Crystal  Symmetry  System  Theory  Remark  Result  experiment
KAgO  I4/mmm  interstitial K, in the growth that favours it most  r²SCAN with HSE06 band edges  -  formation energy in the 0 charge state with the Fermi level at the valence band maximum 2.29 eV  -
Ta15Nb  Cmmm  -  r²SCAN  -  color coordinate L* 68; color coordinate a* 13; CIELAB yellow-blue coordinate b* -3; CIELAB chroma C* 14  -
Zr5Te4  I4/m  -  r²SCAN  -  EPC constant λ 0.43; proportion of the total e-ph coupling strength λ carried by the three lowest-lying branches 20 %; superconducting Tc 0.40 K; superconducting Tc from anisotropic theory 0.47 K; critical temperature Tc estimated with McMillan's equation 0.47 K; critical temperature Tc estimated with the Allen–Dynes equation 0.48 K  -
ordered Ba0.25Sr0.5Ca0.25Te  P2/m  300 K  r²SCAN+rVV10  -  lattice thermal conductivity along the a axis 4.3 W/(m·K); lattice thermal conductivity along the b axis 4.8 W/(m·K); c-axis phonon thermal conductivity kph 4.5 W/(m·K)  -
AlCuSeS  I212121  -  r²SCAN+rVV10  -  heat of formation -0.84 eV atom⁻¹  -
orthorhombic perovskite ScTbO3  -  -  vdW-DF2  -  unit-cell parameter a 5.843 angstrom; b lattice parameter 8.097 angstrom; c-axis lattice parameter 5.551 angstrom  a = 5.73, b = 7.916, c = 5.464 Å (orthorhombic perovskite, Pnma setting, powder X-ray diffraction, on the paper's own axes)
EuN2H14B2  Pbcn  -  r²SCAN+rVV10  -  mean Bader effective charge QB of N -1.19 e; mean Bader effective charge QB of H -0.20 e; mean Bader effective charge QB of Eu 1.60 e; mean Bader effective charge QB of B 1.77 e  -
Mg6TeSe5  C2/m  -  HSE  -  theoretical band gap Eg 1.71 eV  -
RuO4  C2/c  +2% (001) biaxial strain  BEEF-vdW  -  V/N 18.6 A^3/atom  -
junction between AlxGa1−xSb (x = 0.1875) and AlSb, pseudomorphic on Al0.9375Ga0.0625Sb(001)  -  -  HSE06 + SOC  -  conduction-band offset (second layer minus the first layer) 0.427 eV; valence-band offset (first layer minus the second layer) 0.412 eV; theoretical Eg(first layer) 0.698 eV; theoretical Eg(second layer) 1.537 eV  -
GeAsSe glass (atomic ratio Ge:As:Se = 14:8:78)  -  -  r²SCAN+rVV10  a learned potential made the glass  average Born dynamical charge of arsenic 1.60 e; average Born dynamical charge of germanium 2.29 e; average Born dynamical charge of selenium -0.58 e  -
La2AcO4Br  P4/mmm  -  HSE  -  theoretical min. direct gap 4.07 eV; theoretical band gap with SOC 3.71 eV; theoretical spin-orbit-corrected direct band-gap energy 3.93 eV  -
Hf–Sr–Sc–O glass (20.3 at.% Hf, 11.5 at.% Sr, 6.5 at.% Sc and 61.8 at.% O)  -  -  r²SCAN  a learned potential made the glass  DC dielectric constant 16.891  -
A15 V3Au  Pm-3n  neutral V vacancy, V-rich  r²SCAN  -  defect formation enthalpy ΔHf 2.23 eV  -
Ni7Co2MoW2  C2/m  -1.5% (010) biaxial strain  CHGNet 0.3.0 (machine-learned potential)  -  V/N 11.7 A^3/atom  -
HfTe  I41md  -  revTPSS  -  V/N 22.9 A^3/atom  -
Co2ClF3  C2/m  -  r²SCAN+U+rVV10  -  theoretical min. direct gap 3.42 eV  -
CuCa4  Cmcm  -  r²SCAN  -  density ρ 2.10 g cm⁻³  -
AlZr2Y  P4/mmm  keeping the ScZr2Al lattice  SevenNet-l3i5 (machine-learned potential)  -  lowest zone-center optical phonon frequency (negative if imaginary) 111.8 cm^-1  -
Ni2YCa  R3m  -  r²SCAN+rVV10  -  out-of-plane distance between a layer's outermost nuclei 3.48 angstrom; single-layer strain on separation from the parent crystal 1.4 %; layer-to-layer distance in the crystal 7.02 angstrom; shortest distance between atoms in adjacent layers 4.06 angstrom  -
olivine-type Mg2SiSe4  -  -  r²SCAN  -  V(300 K) 23.77 A^3/atom; density ρ at T = 300 K 3.92 g cm⁻³; static bulk modulus 48 GPa  -
junction between CdSe and Zn0.875Cd0.125S0.125Te0.875, pseudomorphic on GaSb(001)  -  -  HSE06 + SOC  -  conduction-band offset (second layer minus the first layer) 1.091 eV; valence-band offset (first layer minus the second layer) -0.741 eV; theoretical Eg(first layer) 1.388 eV; theoretical Eg(second layer) 1.738 eV  -
GaAlCo2Ir2FeHf  P-4m2  (1+1) SL  GGA-PBEsol  -  density of states within about 0.4 eV of the Fermi energy 0.675 states/eV per atom; spin polarisation near the Fermi level -36.35 %; largest local magnetic moment (spin contribution) 2.977 μ_B  -
PtMgCa2O6  P21/c  -  HSE  -  theoretical min. direct gap 0.46 eV  -